Simulation summary

r2SCAN predicts that AlTi3Si5 (space group Cmcm) has a formation energy per atom of -0.5 eV atom⁻¹. the Boltzmann equation for a metal (on r2SCAN's electron-phonon coupling, with PBEsol's spin-orbit correction) predicts that W2Sc (space group Fd-3m) (spin-orbit: if heavy) has a resistivity due to electron-phonon scattering at 300 K of 20.92 μΩ-cm, a minimum over directions of the phonon-limited resistivity ρ at 300 K (r2SCAN, with SOC correction if any) of 20.92 μΩ-cm, a resistivity anisotropy ρ_max/ρ_min (r2SCAN, with any spin-orbit correction) of 1.00, an electron mean free path at 300 K of 4.6 nm, an electron Drude lifetime τ_D at T = 300 K from r2SCAN, with spin–orbit correction if any of 9.9 fs and a r2SCAN square-wire resistivity ρ (w = 8 nm, T = 300 K, any SOC correction included) of 31.8 μΩ-cm. r2SCAN predicts that Na4PdP2O8 (space group C2/m) has an energy above the ground-state hull of 30 meV atom⁻¹, a cohesive energy E_c of 4.67 eV atom⁻¹ and a density of 3.33 g cm⁻³. r2SCAN predicts that MnZr3 (space group Cmcm) has a ρ × λ (worst axis) of 34.7 ×10⁻¹⁶ Ω m². r2SCAN+rVV10 predicts that Ba6CuN2 (space group C2/m) has a 11 component of the elastic stiffness tensor in Voigt notation of 14.5 GPa, a 12 component of the elastic stiffness tensor in Voigt notation of 12.7 GPa, a 13 component of the elastic stiffness tensor in Voigt notation of 6.2 GPa, a 22 component of the elastic stiffness tensor in Voigt notation of 26.9 GPa, a 23 component of the elastic stiffness tensor in Voigt notation of 15.3 GPa and a 33 component of the elastic stiffness tensor in Voigt notation of 25.2 GPa. r2SCAN predicts that GdBa2O4 (space group I4/mmm) has a n(O 2p) per atom summed over filled states of 5.0 and a barycentre of the filled part of the O 2p band referenced to the Fermi energy of -1.63 eV. r2SCAN predicts that AgAl (space group P-6m2) has a ħω_p (intraband, unscreened) of 6.73 eV, a position of the lowest plasmon resonance of 12.59 eV, a plasmonic quality factor −ε_1/ε_2 at 633 nm of 0.42, a solar absorptance of an opaque sample of 27 %, a visible light transmittance of a 10 nm film of 11 % and a width of the hyperbolic region of 0.00 eV. HSE06 predicts that ordered Sn2Se2.5S0.5 (space group C2/m) has a calculated VBM–CBM gap of 0.0 eV. r2SCAN+rVV10 gives Al(110) on top of CaGa4O7(110) (remark: this method failed a lab check: work of separation) a work of separation of 1.87 J/m^2. When Au3Ho (Pmmn) is measured, the volume is 19.13 Å³/atom (diffraction). r2SCANh predicts that Au3Ho (space group Pmmn) has a V/N of 19 Å^3/atom. PET-OMat-S (machine-learned potential) predicts that In4Ga2As3Sb3 (space group P3m1) has a lowest zone-centre optic mode frequency (negative when imaginary) of 23.65 1/cm. r2SCAN+SOC predicts that KMg4P3O12 (space group Pnnm) has a spin splitting ΔE_VB of 0.00 meV, a k-linear spin-splitting coefficient of the valence band of 0.00 eV Å, a spin splitting Δ_CB of 0.00 meV and a spin-splitting coefficient α for conduction electrons of 0.00 eV Å. r2SCAN predicts that Heusler SnTiRu2 (remark: may be too low, without LO-TO splitting) has a phonon cut-off frequency ν_max of 325 1/cm. HSE06+SOC predicts that valence-band holes in MgS2 (space group Pa-3) has a (S²σ/τ)_max at T = 300 K of 22 ×10¹⁰ W/(m K² s), a (S²σ/τ)_max at T = 600 K of 49 ×10¹⁰ W/(m K² s) and a (S²σ/τ)_max at T = 900 K of 72 ×10¹⁰ W/(m K² s). PBEsol predicts that Cd3Zn2S2Te3 (space group Imm2) has a m_e* of 0.08 mₑ. r2SCAN+rVV10 predicts that FeNi(100) on top of Fe3O4(110) has a work of separation of 2.53 J/m^2, a shortest distance across the interface of 1.86 Å and a junction contact potential of -1.24 eV.